Simulation summary

In experiments on CrSb2 (Pnnm), the ordered moment is 1.9 μB (orthorhombic marcasite, for Cr, neutron diffraction). In experiments on CrSb2 (I4/mcm), the saturation moment per atom is 0.4 μB (saturation moment). r2SCAN+rVV10 predicts that marcasite-type CrSb₂ has a maximum on-site magnetic moment of 3.04 μ_B, a spontaneous magnetization of 0.00 T, an absolute value of the spin polarization at EF of 0.00 % and a FM stabilisation energy against the most favourable competing order of -82.4 meV per magnetic atom.

r2SCAN+rVV10 gives C₁₂H₂₄MnN₆O₈ (P1̄) a net spin moment of 0.10 Bohr magnetons per atom.

DFT-r2SCAN gives Ba₃ZnON₂ (P4/mmm) a basal-plane hole effective mass of 0.77 mₑ and a mh* (∥ c) of 1.4 mₑ.

r2SCAN with the RPA's correction predicts that a neutral Te vacancy in Al2SiTe (I-42d) has a V_Te formation energy (RPA-corrected) of 4.09 eV.

DFT-r2SCAN predicts that amorphous Co₈₃Nb₆Ta₆Zr₅ alloy (remark: a learned potential made the glass) has a dens. of 9.488 g/cm^3 and an energy of formation from the elements of 0.045 eV per atom.

DFT-r2SCAN gives Rh₆InGa₅ (Cmmm) a ρ × λ (worst axis) of 15.3 ×10⁻¹⁶ Ω m².

PBE0 gives CaGe(PO₄)₂ (C2/c) a calculated bandgap of 7.22 eV.

DFT-r2SCAN gives NbRhAuZn (P4mm) a zz component of the Nb electric-field-gradient tensor in its principal axis system of 2.05 ×10²¹ V/m², an electric field gradient asymmetry η at the niobium nucleus of 0.00, a magnitude of the Nb quadrupole coupling constant of 15.9 MHz, a highest ν_NQR(Nb) of 2.64 MHz, a zz component of the Rh electric-field-gradient tensor in its principal axis system of 2.37 ×10²¹ V/m² and an electric field gradient asymmetry η at the rhodium nucleus of 0.00.

DFT-r2SCAN predicts that Co₇Ge (Pmm2) has a D(E) averaged from about 0.4 eV below to about 0.4 eV above EF of 0.804 states/eV per atom, a spin polarization around the Fermi energy of -63.61 % and a largest local spin magnetic moment μ_spin of 1.911 μ_B.

DFT-r2SCAN predicts that LaAuGa₆ (P4/mmm) (remark: metallic, and in good metals electrons carry most of the heat) has an electronic contribution to the thermal conductivity at room temperature (Wiedemann–Franz law) of 37 W/(m K), a K/G of 2.18, a vl of 4.11 km s⁻¹, a sound velocity vT (shear mode) of 2.19 km s⁻¹, a mean sound velocity vm of 2.45 km s⁻¹, a ΘD of 270 K and a glass limit of κ_lat of 0.65 W/(m K).

DFT-HSE06 gives Pb incorporated on Ge or Si sites at the boundary between the Ge layer and the underlying Si(110) (1.59 × 10¹⁴ atoms per square centimeter) an energy change on moving the impurity from the main interface site to a substitutional site in the silicon interior of 0.00 eV, a dopant energy on the Si lattice site in the third Si atomic layer from the interface, relative to the primary interface site of 0.00 eV, a ΔE (substituting for Ge in Ge atomic layer 2, relative to the main interface site) of 0.02 eV and an energy change on moving the impurity from the main interface site to a substitutional site in the germanium interior of 0.02 eV.

DFT-r2SCAN gives CrNi₁₅Sb₄ (P4/mmm) a N_3d(EF) of Cr in states/(eV·Cr atom) of 1.77, a N_3d(EF) of Ni in states/(eV·Ni atom) of 0.73, a N_5s(EF) of Sb in states/(eV·Sb atom) of 0.018 and a N_5p(EF) of Sb in states/(eV·Sb atom) of 0.39.

DFT-r2SCAN gives Ag₂CdGeO₄ (I4̄) an interband transition threshold of 1.96 eV, an opaque-surface solar absorptance α_sol of 83 %, a luminous transmittance of a 10 nm thick film of 83 %, a hyperbolic bandwidth of 0.00 eV and a mean ε2 over 800–2500 nm (interband only, no Drude term) of 0.26.

DFT-r2SCAN gives NaGaSbH (P3m1) a dNN(Ga–H) of 1.63 angstrom, a dNN(Na–H) of 2.52 angstrom and a dNN(Ga–Sb) of 2.64 angstrom.

DFT-r2SCAN predicts that RhSn7W8O32 (C2) has a volume per atom of 13.7 Å^3/atom.

DFT-r2SCAN gives hexagonal Laves phase MoBe₂ an rms displacement of Mo along c at 298 K of 0.047 angstrom, a u_rms of Mo perpendicular to c at 298 K of 0.048 angstrom, an rms displacement of Be along c at 298 K of 0.072 angstrom and a u_rms of Be perpendicular to c at 298 K of 0.070 angstrom.

DFT-PBEsol predicts that TiGe (Cmmm) (using the TiSi cell parameters) has a wavenumber of the lowest-lying optical phonon at the Brillouin zone centre (negative if imaginary) of 123.7 cm⁻¹.

DFT-r2SCAN predicts that LaCoPdGe2 (I-4m2) has an average Bader volume of La of 21.4 Å3, an average Bader volume of Co of 14.5 Å3, an average Bader volume of Pd of 19.3 Å3 and an average Bader volume of Ge of 18.9 Å3.

DFT-r2SCAN gives YbNi₄P₂ (P4₂/mnm) a zz component of the Ni electric-field-gradient tensor in its principal axis system of -1.85 ×10²¹ V/m², an electric field gradient asymmetry η at the nickel nucleus of 0.40, a magnitude of the Ni quadrupole coupling constant of 7.26 MHz, a highest ν_NQR(Ni) of 3.72 MHz, a zz component of the P electric-field-gradient tensor in its principal axis system of 2.14 ×10²¹ V/m² and an electric field gradient asymmetry η at the phosphorus nucleus of 0.64.

r2SCAN+U+rVV10 predicts that MgNiCo5O12 (P1) has a bulk elastic modulus of 99 GPa.

r2SCAN+rVV10 predicts that NaBr·2H2O (P21/c) has a hydrostatic pressure coefficient of the energy gap of 155 meV/GPa, a calculated band gap volume deformation potential of -3.07 eV, a calculated dE_g^dir/d ln V of -3.07 eV and a bulk modulus of elasticity of 19.8 GPa.

DFT-r2SCAN gives BeSO₄ (I4̄) (at a temperature of 600 K) a median mean free path (MFP) of heat-conducting phonons of 7.2 nm, a median group velocity of heat-carrying phonons of 4.0 km s⁻¹ and a τ_median of heat-conducting phonons of 1.7 ps.

r2SCAN+rVV10 predicts that Sr3InO (C2/m) has a D(EF) of 0.32 per eV per atom.

DFT-r2SCAN gives Bi₆ZnO₈(SO₄)₂ (C2) (remark: signs depend on the cell's orientation) a second-order nonlinear coefficient d23 of -1.17 pm/V, a second-order nonlinear coefficient d22 of -0.99 pm/V, a second-order nonlinear coefficient d16 of 0.86 pm/V and a second-order nonlinear coefficient d14 of 0.28 pm/V.

DFT-r2SCAN gives RbCaCuH₄ (P2₁/m) a conduction-band density-of-states effective mass of 1.6 mₑ, an effective conduction band density of states (300 K) of 5.3e+19 cm^-3, an energy separation to the next conduction band of 0.21 eV, a hole effective mass of 2.6 mₑ, a density of states effective mass of holes of 4.6 mₑ and an effective valence band density of states (300 K) of 2.5e+20 cm^-3.

r2SCAN+U gives Y₂W₂O₇ (C2/m) (remark: the magnetic order is undecided) a net spin moment of 0.00 Bohr magnetons per atom.

r2SCAN+rVV10 gives C₈H₁₆N₂O₂ (P2₁/c) an energy above the hull (EAH) of 116 meV atom⁻¹, an energy of cohesion of 4.37 eV per atom and a crystallographic density Dx of 1.21 g/cm^3.

DFT-HSE06 predicts that H interstitial migration in ordered zinc blende Si₀.₅Ge₀.₅ (charge state +1) has an E_mig for diffusion in three dimensions of 0.63 eV.

DFT-HSE06 predicts that Cu2Ga2SeSTe2 (C2) has a calculated smallest direct gap of 1.315 eV.

DFT-r2SCAN gives MgHgS2 (Cm) a static dielectric constant κ of 11.8.

DFT-r2SCAN predicts that YZrAl₂ (Pmmm) has a logarithmic derivative of the magnetic moment with respect to volume of 3.42 and a bulk modulus of elasticity of 79.3 GPa.

PET-OMat-S (machine-learned potential) gives InGa₂As₂Sb (P3m1) a wavenumber of the lowest-lying optical phonon at the Brillouin zone centre (negative if imaginary) of 39.60 cm⁻¹, a directionally averaged lattice thermal conductivity κL at room temperature of 4.856 W/(m K), a κ_lat ⊥ c at room temperature of 5.596 W/(m K), a lattice thermal conductivity parallel to c (300 K) of 3.376 W/(m K) and a mean phonon thermal conductivity κph at room temperature, excluding phonon-isotope scattering of 4.890 W/(m K).